{"formula": "orthorhombic LiYCo2", "sg": "Pmma, #51", "xc": "DFT-r2SCAN", "density ρ [g/cm³]": 5.01, "cohesive energy Ec [eV atom⁻¹]": 3.81, "density of states at the Fermi level [per eV per atom]": 0.59}
{"formula": "LaNiGe3", "sg": "I4mm", "xc": "r2SCAN, harmonic", "min. optical phonon freq. at Γ (DFT-r2SCAN, neg. if imag.) [cm-1]": 102, "ω_max(Γ) (r2SCAN, no LO-TO splitting) [cm-1]": 242, "softest cell-doubling zone-boundary phonon in r2SCAN (imaginary frequencies given as negative) [cm-1]": 68, "r²SCAN minimum phonon frequency (negative if imaginary, otherwise set to 0) [cm-1]": 0, "maximum phonon frequency (r2SCAN) [cm-1]": 251, "avg. phonon freq. (DFT, r2SCAN) [cm-1]": 150}
{"formula": "molysite (FeCl3)", "sg": "R-3, #148", "case": "atomically thin sheet, 1-layer", "xc": "rev-vdW-DF2", "remark": "not the ground state", "E_vac − E_VBM [eV]": 7.36}
{"formula": "monoclinic KHfTi2O6", "sg": "P21, #4", "xc": "r2SCAN+U", "density ρ [g/cm³]": 5.96, "energy above the convex hull of competing phases [meV atom⁻¹]": 82}
{"formula": "CaBi2Br2", "sg": "R-3m", "xc": "r2SCAN+rVV10, averaged at 300 K", "average effective mass of holes [m_e]": 0.37}
{"formula": "tetragonal NiBe2", "sg": "I4/mmm, #139", "xc": "DFT-r2SCAN", "density ρ [g/cm³]": 5.01, "energy above the convex hull of competing phases [meV atom⁻¹]": 33, "cohesive energy Ec [eV atom⁻¹]": 4.40, "density of states at the Fermi level [per eV per atom]": 0.29}
{"formula": "triclinic MnVO4", "sg": "P-1, #2", "xc": "r2SCAN+rVV10", "max. atomic moment [Bohr magnetons]": 3.10, "saturation magnetisation μ_0M_s [T]": 0.00, "energetic preference for ferromagnetism over the lowest-lying alternative ordering [meV per magnetic atom]": -45.3}
{"formula": "diamond-cubic Ge", "case": "(001) in-plane biaxial strain of -0.75%", "xc": "LAK", "volume per atom [Å3/atom]": 24.0, "experimental value": "unstrained Ge (Fd-3m): volume 22.64 Å³/atom (298 K, diffraction)"}
{"formula": "tetragonal MgF2·4H2O", "sg": "I4/m, #87", "xc": "r2SCAN+D3", "density ρ [g/cm³]": 1.76, "energy above the convex hull of competing phases [meV atom⁻¹]": 49}
{"formula": "CrB-type LuGa", "xc": "DFT-r2SCAN", "density ρ [g/cm³]": 9.24, "energy above the convex hull of competing phases [meV atom⁻¹]": -55, "cohesive energy Ec [eV atom⁻¹]": 4.27, "density of states at the Fermi level [per eV per atom]": 0.54}
{"formula": "monoclinic Ca2FeO3", "sg": "C2/m, #12", "xc": "r2SCAN+U", "remark": "the magnetic order is undecided", "max. atomic moment [Bohr magnetons]": 3.54}
{"formula": "otavite (CdCO3)", "sg": "R-3c, #167", "xc": "DFT-PBEsol", "volume per atom [Å3/atom]": 11.5, "experimental value": "volume 11.39 Å³/atom (diffraction)"}
{"formula": "monoclinic BiAuO2", "sg": "C2/m, #12", "xc": "DFT-r2SCAN", "magnetization M [Bohr magnetons per atom]": 0.00}
{"formula": "omega-Ti", "xc": "DFT-r2SCAN", "wavenumber of the lowest-lying optical phonon at the Brillouin zone centre (negative if imaginary) [cm-1]": 154.9}
{"formula": "tetragonal NaBeAs", "sg": "P4/nmm, #129", "xc": "DFT-HSE06", "calculated minimum direct band gap [eV]": 2.02}
{"formula": "tetragonal Sc3Mn2Co4Sb5", "sg": "P-4, #81", "xc": "DFT-r2SCAN", "magnetization M [Bohr magnetons per atom]": 0.35}
{"formula": "rutile-type ZrO2", "case": "(001) slab, 9.7 Å thick film", "xc": "DFT-HSE06", "conduction band minimum below the vacuum level [eV]": 1.65, "experimental value": "ZrO2 (phase not stated): surface electron affinity 2.4 eV"}
{"formula": "hexagonal YSc2SbTe2", "sg": "P63/mmc, #194", "xc": "DFT-r2SCAN", "magnetization M [Bohr magnetons per atom]": 0.00}
{"formula": "hexagonal MgBe7", "sg": "P-6m2, #187", "xc": "r2SCAN+D4", "remark": "doubtful: it includes the strain energy of another functional's geometry", "alloy formation energy referenced to the P63/mmc phases of beryllium and magnesium [meV atom⁻¹]": 258.2}
{"formula": "monoclinic Ba6AuInN2", "sg": "Cm, #8", "xc": "DFT-PBEsol", "ΔEf [eV atom⁻¹]": -0.53}
{"formula": "tetragonal Na2ZnSnS4", "xc": "r2SCAN+rVV10", "wavenumber of the lowest optical phonon at the Γ point [cm-1]": 89, "ω_max(Γ) with LO–TO splitting [cm-1]": 388, "mean infrared-active phonon frequency [cm-1]": 176}
{"formula": "hexagonal Zr6FeIn2", "sg": "P-62m, #189", "xc": "DFT-PBEsol", "density ρ [g/cm³]": 7.40, "density of states at the Fermi level [per eV per atom]": 1.34}
{"formula": "hexagonal RbHg(CO3)F", "sg": "P-6, #174", "xc": "DD-r2SCANH with spin-orbit coupling", "minimum direct energy gap less the fundamental gap with the dielectric-dependent hybrid DD-r²SCANH [eV]": 1.19}
{"formula": "monoclinic Sr2InRuO6", "sg": "P21/c, #14", "xc": "DFT-PBE", "density ρ [g/cm³]": 6.03, "energy above the convex hull of competing phases [meV atom⁻¹]": 10, "cohesive energy Ec [eV atom⁻¹]": 5.03}
{"formula": "tetragonal NaAgCu2Se2", "sg": "P4mm, #99", "xc": "DFT-r2SCAN", "density ρ [g/cm³]": 6.38, "cohesive energy Ec [eV atom⁻¹]": 3.21}
{"formula": "orthorhombic Al2SiCN2", "sg": "Cmc21, #36", "xc": "DFT-r2SCAN", "ΔEf [eV atom⁻¹]": -1.15}
{"formula": "tetragonal MgRu", "sg": "P4/mmm, #123", "xc": "DFT-r2SCAN", "volume per atom [Å3/atom]": 15.7}
{"formula": "GaAl2N3", "sg": "P3m1", "case": "-3% biaxial strain in the (0001) plane", "xc": "DFT-HSE06", "calculated lowest direct bandgap [eV]": 4.457, "experimental value": "GaAl2N3 (alloy, P63mc): band gap 4.87 eV (film, optical transmittance and reflectance)"}
{"formula": "hexagonal LuCdGe", "sg": "P63mc, #186", "xc": "WC", "remark": "doubtful: it includes the strain energy of another functional's geometry", "ΔEf [eV atom⁻¹]": -0.40}
{"formula": "tetragonal LaCu5PO", "sg": "I4/mmm, #139", "xc": "r2SCAN+rVV10", "maximum directional plasma frequency ωp,max [eV]": 4.91, "largest minus smallest principal plasma frequency [eV]": 4.40}
{"formula": "fergusonite LaNbO4", "sg": "C2/c", "xc": "HSEsol", "calculated lowest direct bandgap [eV]": 5.288, "experimental value": "band gap 4.35 eV (monoclinic fergusonite, powder, UV-vis diffuse reflectance)"}
{"formula": "NaAs4O6Cl", "sg": "P6/mmm", "case": "(0001) surface", "xc": "band alignment in G0W0 (on r2SCAN's bands)", "surface quasiparticle ionisation energy (IE) from G_0W_0 [eV]": 7.57, "G0W0 electron affinity of the most stable surface [eV]": 1.98}